compound  space group  system  functional  remark  result  measured
trigonal MnReBr6  P-31m, no. 162  -  r2SCAN+U  -  max. atomic moment 4.50 Bohr magnetons; magnetic polarization J 0.00 T; energy change from FM to the most stable non-FM ordering -70 meV per magnetic atom  -
Ga6Al2NP7  Pm  -0.8% biaxial strain in the (100) plane  HSE06@PBE  -  computed smallest direct gap 1.442 eV  -
tetragonal CsAuS2  P4/mbm, no. 127  -  r²SCAN  -  ρ_calc 5.54 g cm⁻³; decomposition energy ΔEd (compound minus competing phases) 4 meV atom⁻¹; cohesive energy per atom 3.22 eV/atom  -
orthorhombic Ca3Pt  Cmcm, no. 63  -  r²SCAN  -  photon-energy span of the hyperbolic band 0.00 eV; CIELAB chroma 13; CIELAB L* 83; CIELAB a* -2; b* (yellowness/blueness) 13; smallest principal value of ħω_p 2.14 eV  -
antifluorite Na2Te  -  under uniaxial strain of -2% in the [001] direction  LDA  -  E_strained − E_unstrained 1.120 meV atom⁻¹; σ (uniaxial, tension positive) -0.583 GPa  -
SrZnAsF  P4/nmm  -  GGA-PBEsol  -  stiffness matrix element C33 79.63 GPa; stiffness matrix element C44 32.90 GPa; VRH Poisson's ratio 0.266; longitudinal sound speed in the polycrystalline material 4.362 km s⁻¹; polycrystalline shear wave velocity 2.464 km s⁻¹; Debye temperature ΘD from the average sound velocity 307.2 K  -
Rb2OsBr6  Fm-3m  (111) surface, 6.0 Å film  r²SCAN  -  total magnetic moment per atom 0.22 μ_B/atom  -
trigonal SnSi5  P3m1, no. 156  -  PET-OMAD-S (machine-learned potential)  -  wavenumber of the lowest-lying optical phonon at the Brillouin zone centre (negative if imaginary) 57.85 cm⁻¹  -
orthorhombic TlReO4  Pnma, no. 62  -  HSE  -  computed VBM–CBM gap 4.51 eV  -
hexagonal NaFeO2  P6_3mc, no. 186  -  r2SCAN+U  -  max. atomic moment 4.02 Bohr magnetons; magnetic polarization J 0.00 T; energy change from FM to the most stable non-FM ordering -1 meV per magnetic atom  NaFeO2 (R-3m): saturation moment per atom 1.25 μB (in a saturating field, pulsed-field magnetization to 25 T); NaFeO2 (β, Pna21): ordered moment 4.2 μB (for Fe, 290 K)
hexagonal LiZnIn  P6_3/mmc, no. 194  -  r²SCAN  -  formation energy -0.21 eV/atom  -
rhombohedral Tl2AgSbSe4  R3m, no. 160  -  r²SCAN  -  total magnetic moment per atom 0.00 μ_B/atom  -
orthorhombic MgPt3O6  Cmmm, no. 65  -  r²SCAN  -  ρ_calc 10.46 g cm⁻³; decomposition energy ΔEd (compound minus competing phases) -42 meV atom⁻¹; cohesive energy per atom 4.71 eV/atom  -
orthorhombic CaCrB4  Cmmm, no. 65  -  r²SCAN  -  formation energy -0.44 eV/atom  -
triclinic Tl2SiS3  P-1, no. 2  -  r²SCAN  -  ρ_calc 5.42 g cm⁻³; decomposition energy ΔEd (compound minus competing phases) -10 meV atom⁻¹; cohesive energy per atom 3.64 eV/atom  density 5.57 g/cm³ (triclinic, calculated from lattice parameters, X-ray)
orthorhombic Na2MnCl4 (010)  Pbam, no. 55  slab thickness = 11.8 Å  BLYP  -  max. atomic spin moment ms 4.471 Bohr magnetons  -
triclinic Hg8Sb3O4F15  P-1, no. 2  -  r²SCAN  -  mean atomic volume 18.4 Å³ per atom  -
trigonal Li5Ir2Ga2  P-3m1, no. 164  -  r²SCAN  -  mean atomic volume 14.4 Å³ per atom  -
CsCuS2  Immm  -  r²SCAN  -  ρ_calc 3.86 g cm⁻³; decomposition energy ΔEd (compound minus competing phases) 195 meV atom⁻¹; cohesive energy per atom 3.19 eV/atom; D(EF) 0.96 per eV per atom  -
orthorhombic WMoCSi  Pmm2, no. 25  -  GGA-PBE  doubtful: it includes the strain energy of another functional's geometry  formation energy 0.02 eV/atom  -
Nb2O5  Pmm2  -  revTPSS  -  computed smallest direct gap 2.238 eV  Nb2O5 (orthorhombic, Pbam): band gap 3.5 eV
monoclinic VO(OH)2  C2/c, no. 15  -  r2SCAN+D4  -  total magnetic moment per atom 0.00 μ_B/atom  -
trigonal AlB2N2P  P3m1, no. 156  ε_biax = -0.75% in the (0001) plane  PET-OMat-S (machine-learned potential)  -  E_strained − E_unstrained 1.637 meV atom⁻¹; average in-plane stress (σxx + σyy)/2 (tensile > 0) -2.905 GPa  -
ZrNbAs  I4/mmm  -  r²SCAN  -  ρ_calc 7.78 g cm⁻³; cohesive energy per atom 5.95 eV/atom; D(EF) 0.495 per eV per atom  -
cubic Ba3SrF8  Pm-3m, no. 221  -  GGA-PBEsol  -  B0 65 GPa  -
potassium-doped SnSe with a dopant concentration of 10^17 cm⁻³, grown at 700 °C and anion share 1  -  -  VASP (PBEsol with hybrid band edges)  -  common logarithm of the number of holes per cubic centimeter 19.75; decimal logarithm of the compensation charge density in cm⁻³ 15.94  -
monoclinic InGa5N6  Cm, no. 8  -1.5% equibiaxial strain in (001), other strain components zero  PBEsol+D3(BJ)  -  computed smallest direct gap 1.383 eV  -
monoclinic AgGaSiSe4  Pc, no. 7  -  r2SCAN+rVV10  -  ρ_calc 5.13 g cm⁻³; decomposition energy ΔEd (compound minus competing phases) -4 meV atom⁻¹; cohesive energy per atom 3.63 eV/atom  AgGaSiSe4 (orthorhombic): density 5.003 g/cm³ (180 K, calculated from X-ray cell)
Li2CdGeTe4  I-42m  -  r2SCAN+rVV10  -  total magnetic moment per atom 0.00 μ_B/atom  -
rock-salt TaC  -  at 10 GPa  r²SCAN  -  intrinsic resistivity at 300 K 16.5 uOhm cm  TaC (fcc, Fm-3m) at ambient pressure: resistivity 30 μΩ cm (pyrolytic deposit)
B2 MgAg  Pm-3m, no. 221  ε_biax = +1.5% in the (001) plane  PET-MAD-S 1.6 (machine-learned potential)  -  E_strained − E_unstrained 1.304 meV atom⁻¹; average in-plane stress (σxx + σyy)/2 (tensile > 0) 0.848 GPa  -
cubic Ca2Si  Fm-3m, no. 225  -  GGA-PBEsol  -  mean atomic volume 29.8 Å³ per atom  -